DFT results

CsSn3Sb3 [Pnma] by HSE => formation energy -0.22 eV per atom
Ba2SrAl2N4 [Fmmm] by r²SCAN => formation energy -0.97 eV per atom
Tl2CeAs2O6 [C2/m] by r²SCAN+rVV10 => formation energy -1.83 eV per atom
SnVS4 [R3m] by r²SCAN+D3(BJ) (remark: doubtful: it includes the strain energy of another functional's geometry) => formation energy -0.58 eV per atom
Sc4P3S [Cmmm] by r²SCAN+rVV10 => formation energy -1.88 eV per atom
BAl3P3As [Pmm2] by LDA => formation energy -0.33 eV per atom
α-FeSO4 by r²SCAN+U+rVV10 => formation energy -1.63 eV per atom; vs expt.: formation enthalpy -932 kJ/mol (powder, 298.15 K, enthalpy of solution)
CaMg3Ag4 [P4/mmm] by r²SCAN => formation energy -0.19 eV per atom
Ti6IrSn [Amm2] by r²SCAN => formation energy -0.39 eV per atom
GaGeCl [Cmcm] by r²SCAN+rVV10 => formation energy -0.61 eV per atom
AlB3N3P [Cm] by vdW-DF2 (remark: doubtful: it includes the strain energy of another functional's geometry) => formation energy -0.71 eV per atom
AlB2N3 [P-3m1] by LDA => formation energy -0.70 eV per atom
LaScCu10 [Pmmm] by r²SCAN => formation energy -0.14 eV per atom
Ca2Al2Ge3 [C2/m] by r²SCAN => formation energy -0.40 eV per atom
MoNiP [P-62m] by r²SCAN => formation energy -0.58 eV per atom
C10H16Ag2Br4N4 [P21/c] by r²SCAN+rVV10 => formation energy -0.18 eV per atom
CaV4S8 [Cm] by r²SCAN => formation energy -1.31 eV per atom
Na2LiAs [P63/mmc] by r²SCAN => formation energy -0.66 eV per atom
Rh2Al [Cmcm] by r²SCAN => formation energy -0.70 eV per atom
BiVO4 [Pnna] by r²SCAN => formation energy -2.06 eV per atom
Ta5Mo4Cr [P4/mmm] by r²SCAN => formation energy -0.13 eV per atom
TaMo8 [I4/mmm] by MACE-MPA-0 (machine-learned potential) => formation energy -0.06 eV per atom
Rb2Mg2H4ClF [I4/mmm] by HSE => formation energy -1.00 eV per atom
Rb3VBr6 [P21/c] by r²SCAN+U+rVV10 => formation energy -1.62 eV per atom
Y6MgSi2S14 [P3] by r²SCAN => formation energy -1.93 eV per atom
Eu2SiS4 [P21/m] by r²SCAN => formation energy -1.77 eV per atom
SbTe2Se3 [Pm] by HSE (remark: doubtful: it relaxed to a cell whose proportions differ from the given one's by over 8%) => formation energy 0.01 eV per atom
Hg2C2P3N [P21] by r²SCAN+rVV10 => formation energy 0.47 eV per atom
Sc5S6 [P-31c] by r²SCAN+rVV10 => formation energy -2.18 eV per atom
NiCoGeO4 [Imma] by r²SCAN+U => formation energy -1.58 eV per atom
Ni2Sn3 [P-3m1] by SCAN (remark: doubtful: it includes the strain energy of another functional's geometry) => formation energy -0.03 eV per atom
La8Ge5Se [I-4] by r²SCAN => formation energy -1.12 eV per atom